DFT results

compound  symmetry  case  lab value  theory  volume [Å³ per atom]
Ca2LaSe3  Immm, orthorhombic  -  -  r²SCAN+rVV10  27
CaAu2Si2  I4/mmm, tetragonal  -  volume = 18.70 Å³/atom (diffraction)  r²SCAN+SOC  19
MgTe2  Pnnm, orthorhombic  -  MgTe2 (Pa-3): volume = 28.89 Å³/atom (diffraction)  r²SCAN  30
Mg6ZnGa2  C2/m  -  -  r²SCAN  20
ZrNb2N  P4/nmm  -  -  PET-OMAD-S (machine-learned potential)  15
PbNiC2O6  R-3m, rhombohedral  under 5 GPa pressure  -  MACE-MPA-0 (machine-learned potential)  11
Zn4SeS2Te  Cm, monoclinic  +3.6% uniaxial deformation along [100]  -  PBEsol  22
Sr2MgAg  P4/mmm  -  -  r²SCAN  33
Au2SbSe  Cm, monoclinic  -  -  HSE06  22
CoNi2Pt4Cu  P4mm  -  -  r²SCAN  13
Mg2MnHfO6  R3, rhombohedral  -  -  r²SCAN+U  10
Al4P2AsSb  R3m, rhombohedral  (0001)-plane biaxial strain: +1.5%  -  LDA  23
CuGeSiP3  Cm, monoclinic  -  -  HSE06  19
perovskite PrGaO3  -  -  -  HSE06  12
Zn2MnTa2O8  C2/c, monoclinic  -  volume = 11.48 Å³/atom (diffraction)  HSE06  12
NiCu4  I4/m  -  -  LDA  11